Compound & Space group & Case & Functional & Remark & Result & experiment \\
\hline
Zn$_{2}$CdMg$_{2}$O$_{5}$ & Imm2 & - & r2SCAN meta-GGA & - & lowest zone-centre optic mode frequency (negative when imaginary) 63.52 1/cm; directionally averaged lattice thermal conductivity κ$_{L}$ at 300 K 18.42 W m-1 K-1; isotropic average of the lattice thermal conductivity tensor at 300 K in the absence of isotopic disorder 19.63 W m-1 K-1 & - \\
Cr$_{2}$Cu$_{3}$CaSb$_{2}$O$_{12}$ & Pn$\bar{3}$ & - & r²SCAN+U & - & average volume per atom 10.4 Å³ per atom & - \\
VUCsO$_{6}$ & P2$_{1}$/c & (021) facet, half a plane of O termination above Cs, from the bulk band edges & HSE06 hybrid DFT & - & surface electron affinity χ 3.26 eV & - \\
beta-InSe & P63/mmc & sheet, 2 layers & DFT-LDA & - & cleavage energy E$_{cl}$ 0.16 J/m^2 & - \\
MgPtNpO6 & P-31c & - & r2SCAN meta-GGA & - & electron density-of-states effective mass 10 m_0; effective density of states at the conduction band edge at 300 K 8.2e+20 per cm³; energy of the next same-spin conduction band above the lowest conduction band 0.00 eV; separation between the spin-up and spin-down conduction band minima 0.09 eV; effective mass of holes 28 m_0; hole DOS mass m$_{dh}$ 22 m_0 & - \\
AlW$_{3}$Ta$_{4}$ & Pmmm & - & HSE06 hybrid DFT & - & calculated band gap 0.00 eV & - \\
Hg2CdSeTe2 & Cm & - & r2SCAN meta-GGA & - & lowest zone-centre optic mode frequency (negative when imaginary) 19.39 1/cm; directionally averaged lattice thermal conductivity κ$_{L}$ at 300 K 0.679 W m-1 K-1; isotropic average of the lattice thermal conductivity tensor at 300 K in the absence of isotopic disorder 0.680 W m-1 K-1 & - \\
Al$_{2}$Se$_{3}$ & Cc & - & HSE06 hybrid DFT & - & calculated lowest direct bandgap 2.91 eV; calculated E$_{g}$ (with SOC) 2.88 eV & band gap = 3.1 eV, band gap = 3.1 eV (α, monoclinic) \\
RhPTe & Pbca & - & r2SCAN meta-GGA & - & Rh–P nearest-neighbor distance 2.35 Å; P–Te nearest-neighbor distance 2.53 Å & - \\
ZrCr$_{4}$Se$_{8}$ & P$\bar{3}$m1 & +1.5% biaxial strain in the (0001) plane & HSE06 hybrid DFT & - & calculated band gap 0.00 eV & - \\
BiGa$_{3}$ & P6$_{3}$/mmc & - & DFT-LDA & doubtful & density of states within about 0.2 eV of the Fermi energy 0.400 states/eV per atom & - \\
In$_{2}$Pd$_{4}$ZrHf & P$\bar{6}$m2 & - & r2SCAN meta-GGA & - & volume-normalised absorption cross-section of a small spherical particle in water over 400–700 nm 11 μm²/μm³; volume-normalised absorption cross-section of a small spherical particle in water over 700–1350 nm 11 μm²/μm³ & - \\